First-principles data

We ran r2SCAN+rVV10 on monoclinic Sr5RhCl5 (space group C2/m, #12) and found that its calculated least direct gap is 0.33 eV.
When Pu2C3-type Y2C3(100) covered by cubic HoTe(100) is calculated with r2SCAN+rVV10, the work of separation is 0.99 J/m², the shortest distance across is 2.38 Å and the contact potential is 0.66 eV.
We ran r2SCAN+rVV10 on BaZnBi3 (space group Pmn21) and found that its field gradient Vzz (Ba) is 5.37 ×10²¹ V/m², its field gradient's asymmetry (Ba) is 0.34, its quadrupole coupling size (Ba) is 30.6 MHz, its highest NQR line (Ba) is 15.6 MHz, its field gradient Vzz (Zn) is -1.56 ×10²¹ V/m² and its field gradient's asymmetry (Zn) is 0.08.
We ran r2SCAN+U on triclinic Tl2SrPu3O12 (space group P-1, #2) and found that its field gradient Vzz (Tl) is -7.79 ×10²¹ V/m², its field gradient's asymmetry (Tl) is 0.70, its field gradient Vzz (Sr) is -2.95 ×10²¹ V/m², its field gradient's asymmetry (Sr) is 0.84, its quadrupole coupling size (Sr) is 21.8 MHz and its highest NQR line (Sr) is 3.41 MHz.
We ran r2SCAN on SrNiZn (space group P-6m2) and found that its bulk modulus is 54 GPa.
We ran HSE06 on an Ir atom occupying a Nb lattice site in monoclinic Sr2NbN3 (space group C2/c, #15) (1 in every 4 substituted) (remark: doubtful) and found that its substitution energy is 5.8 eV.
When NaLiLu2F8 (space group Cmcm) is calculated with r2SCAN, the calculated band gap is 7.5 eV.
We ran r2SCAN+rVV10 on rhombohedral Ca2AsI(10-11) covered by tetragonal CoPt(001) and found that its shortest distance across is 2.46 Å and its interface dipole is 2.20 eV.
When monoclinic Pb2Sn3Se6 (space group C2/m, #12) is calculated with r2SCAN+rVV10, the sunlight absorbed by an opaque piece is 57 %, the daylight through a 10 nm film is 24 %, the width of hyperbolic range is 0.00 eV and the mean interband ε2 from 800 to 2500 nm is 9.1.
We ran PBE+D3 on wüstite (FeO) and found that its spin moment of Fe is 3.29 μB. Experiment gives FeO (Fm-3m) an ordered moment of 4.03 μB (for Fe, for the composition Fe₀.₉₉O, at 8 K, by neutron diffraction, on a powder).
We ran r2SCAN+rVV10 on 1L-PtSSe/1L-InSe and found that its binding energy is 12.9 meV/Å², its spacing is 3.50 Å and its interface dipole is -0.0890 eV.
We ran r2SCAN + SOC on cubic V3Co3Ga2 (space group Pn-3m, #224) and found that its spin magnetisation is 0.32 T.
We ran r2SCAN on rhombohedral Ba2La2ZnW2O12 (space group R-3, #148) (at T = 300 K) and found that its lattice thermal conductivity (a) is 2.5 W/(m K), its lattice thermal conductivity (b) is 2.5 W/(m K) and its lattice thermal conductivity (c) is 1.8 W/(m K).
We ran r2SCAN+rVV10 on monoclinic TbErI6 (space group C2, #5) and found that its hole mass (at 13° from the normal to the ab plane) is 0.65 m_e, its hole mass (at 13° from a) is 1.8 m_e and its hole mass (along b) is 3.9 m_e.
When p-type conduction in monoclinic AuGeP (space group C2, #5) is calculated with HSE06 + SOC, the Seebeck coefficient at 600 K (doping 1e+18 per cm³) is 562 μV/K, the Seebeck coefficient at 600 K (doping 1e+19 per cm³) is 382 μV/K, the Seebeck coefficient at 600 K (doping 1e+20 per cm³) is 207 μV/K and the Seebeck coefficient at 600 K (doping 1e+21 per cm³) is 84 μV/K.
We ran r2SCAN+rVV10 on hexagonal ScAl3C3(0001) covered by tetragonal Sn(101) and found that its shortest distance across is 2.41 Å and its interface dipole is 2.36 eV.